Task: estimate the PBE+D3(BJ) result for CdZnS2 (P-4m2) (-2.4% biaxial strain in the (001) plane) (remark: without LO-TO splitting).
Answer: maximum zone-center phonon frequency (no LO-TO splitting) 318 cm⁻¹

Task: estimate the MACE-MPA-0 (machine-learned potential) result for gallium-I (at 10 GPa) (remark: without LO-TO splitting).
Answer: maximum zone-center phonon frequency (no LO-TO splitting) 276 cm⁻¹
Experiment gives Ga (Cmce) at ambient pressure a highest zone-centre phonon of 246 cm⁻¹ (Raman scattering).